Simulation summary

Compound & Space group & Case & Theory & Remark & Result & observed \\
\hline
MgCd2ZnTe4 & I-4 & - & DD-r2SCANH with spin-orbit coupling & - & lowest direct band-to-band transition energy minus band gap in DD-r2SCANH 0.00 eV & - \\
SiC (silicon carbide) & P3m1 & -1% [11̄00] uniaxial strain & mBJ & - & onset of the high-absorption region (α ≥ 10/μm) 5.570 eV; reflectance at 589 nm 18.61 %; real refractive index (589 nm) 2.517; imaginary part of the refractive index at 589 nm 0.000; real refractive index (193 nm) 3.783; imaginary part of the refractive index at 193 nm 0.713 & unstrained SiC (P63mc): refractive index = 2.68 (single crystal, single value for birefringent crystal) \\
Be2WSiN4 & R3m & - & r²SCAN & - & density ρ 6.84 g/cc; energy relative to the most stable decomposition products 122 meV atom⁻¹; cohesive energy Ec 5.96 eV atom⁻¹ & - \\
Na2VO3 & Pnma & - & r²SCAN & the magnetic order is undecided & total magnetic moment per atom 0.17 μ_B/atom & - \\
AlBa₂InPd₆ & C2/m & - & r²SCAN & - & imaginary part of the interband dielectric function at 3 eV 10; imaginary part of the interband dielectric function at 5 eV 3.8 & - \\
InLaMgZn₂ & F222 & ordered variant in F222 & GGA-PBEsol & - & atomic volume 21.9 Å^3/atom & - \\
NaO₆Rb₇Zn₂ & P1̄ & - & r²SCAN & - & shear modulus μ 11.7 GPa; Young modulus 31.1 GPa; Poisson's ratio ν 0.33; density ρ 4.18 g/cc; bulk modulus B 29.8 GPa; universal anisotropy index (5G_V/GR + KV/KR − 6) 1.1 & - \\
Au₂Ir₃La₆ & C2/m & - & r²SCAN & - & real part ε1 of the complex permittivity for 633 nm light -5.5; imaginary dielectric function ε2(633 nm) 12 & - \\
Fe₂O₁₄P₄Pd & P2₁/c & - & HSE & - & theoretical smallest direct band-gap energy Eg,dir 3.37 eV & - \\
corundum aluminium oxide & - & carbon interstitial migration, 4+ charge state & r²SCAN & r2SCAN's barrier changed by +0.65 eV from the smaller supercell to the larger, so it may not be converged in the cell's size & 3D migration barrier 4.06 eV & - \\
Ga₂Mn & P4/mmm & - & r²SCAN & - & density ρ 6.71 g/cc; energy relative to the most stable decomposition products 25 meV atom⁻¹; cohesive energy Ec 3.13 eV atom⁻¹; density of states at the Fermi level 0.38 per eV per atom & - \\
BaCu₄Te₃ & Cmcm & - & r²SCAN & - & NN Cu–Cu separation 2.53 Å; minimum copper–tellurium bond distance d_min 2.61 Å; minimum barium–tellurium bond distance d_min 3.57 Å & - \\
Gd₂O₅Ta & P4₂/m & - & r²SCAN & the magnetic order is undecided & total magnetic moment per atom 0.00 μ_B/atom & - \\
BaZn2Si2O7 & Cmcm & P on Si's site & r2SCAN with HSE06 band edges & - & trap level Et − Ev (+/-) 4.88 eV; trap depth Ec − Et (+/-) 0.38 eV & - \\
LaZn₂ & Imma & - & r²SCAN & - & ρ(300 K) 83.0 μΩ cm & - \\
LuPaTc₂ & Fm3̄m & - & r²SCAN & - & ΔEf -0.26 eV atom⁻¹ & - \\
In₂MgN₄Si & I4̄2m & - & r²SCAN & doubtful & harmonic mean of the directional hole effective masses 1.137 m_e & - \\
ScInSe3 & P2/c & - & r2SCAN+rVV10 & - & total magnetic moment per atom 0.00 μ_B/atom & - \\
Sc5Ga3 & P63/mcm & - & revPBE+D3 & - & total magnetic moment per atom 0.00 μ_B/atom & - \\
MgHgSe2 & C2/m & - & r²SCAN & - & atomic volume 25.3 Å^3/atom & - \\
SrMgB2O5 & P21/c & - & r²SCAN & - & electron effective mass in a direction tilted 6 degrees from the a axis 0.40 m_e; electron effective mass at 6° from the normal to the ab plane 0.55 m_e; electron effective mass along the b axis 0.62 m_e & - \\
double perovskite Ca₂O₆ScTa & - & - & r²SCAN & - & convex hull distance ΔE_hull 0.0 meV atom⁻¹; cohesive energy Ec 6.82 eV atom⁻¹; density ρ 5.48 g/cc; ΔEf with SOC -3.501 eV atom⁻¹ & - \\
GaSe₀.₆₂₅S₀.₃₇₅ & P6₃/mmc & substitutionally disordered alloy & HSE & - & energy separation between the VBM and the lowest conduction band at the K point 2.28 eV & - \\
ordered Mg₀.₅Zn₀.₅O & I4̄2d & manganese atom occupying a zinc lattice site, +0.75% (001) epitaxial strain, dopant fraction 1/8 & HSE & doubtful & theoretical max. energy gap near EF 2.429 eV & Mg0.5Zn0.5O (alloy, P63mc): band gap = 4.5 eV (film) \\
AsMg₂P₃Si₂ & C2 & n-type conduction & r2SCAN + spin-orbit coupling & - & Seebeck coefficient at 900 K and a carrier concentration of 1e+18 cm⁻³ -529 uV/K; Seebeck coefficient at 900 K and a carrier concentration of 1e+19 cm⁻³ -335 uV/K; Seebeck coefficient at 900 K and a carrier concentration of 1e+20 cm⁻³ -173 uV/K & - \\
Sr2Pd4InGe3 & P-4m2 & - & r²SCAN & - & number of 4d electrons per palladium atom in filled states 9.3; band center ε_4d − EF of occupied Pd states -3.40 eV; number of 5s electrons per indium atom in filled states 1.3; band center ε_5s − EF of occupied In states -5.62 eV; number of 5p electrons per indium atom in filled states 2.1; band center ε_5p − EF of occupied In states -2.97 eV & - \\
BaIn₂Rh₃ & P6/mmm & - & r²SCAN & - & number of 5p electrons per barium atom in filled states 5.9; band center ε_5p − EF of occupied Ba states -13.23 eV; number of 4d electrons per rhodium atom in filled states 8.5; band center ε_4d − EF of occupied Rh states -1.72 eV; number of 5s electrons per indium atom in filled states 1.2; band center ε_5s − EF of occupied In states -5.92 eV & - \\
two-layer Sb₂TeSe₂ slab & - & - & r2SCAN+rVV10 & - & out-of-plane interlayer stiffness 39.5 GPa/nm; tangential interface stiffness (Kt) 16.1 GPa/nm; vertical gap between the layers' outermost atomic centres 2.976 Å & - \\
Ni₂ScSn₂Zr & R3m & - & r²SCAN & - & shear modulus μ 59.1 GPa; Young modulus 152 GPa; Poisson's ratio ν 0.28; density ρ 7.09 g/cc; bulk modulus B 116 GPa; universal anisotropy index (5G_V/GR + KV/KR − 6) 0.15 & - \\
ordered Ta₀.₅Nb₀.₅Co₂ & F4̄3m & 1/1 superlattice & SevenNet-0 (machine-learned potential) & - & elastic Debye temperature θD 320.7 K & - \\
C₆Nb₅Sc(011̄4) slab & P3̄m1 & - & r²SCAN & - & surface energy 1.54 J m-2 & - \\
CsSe₂V(100) slab & C2/c & film thickness 10.5 Å & r²SCAN & - & nearest-neighbor distance averaged over all atoms 2.704 Å; slab thickness between the outermost nuclei 9.637 Å; minimum interatomic distance 2.380 Å & - \\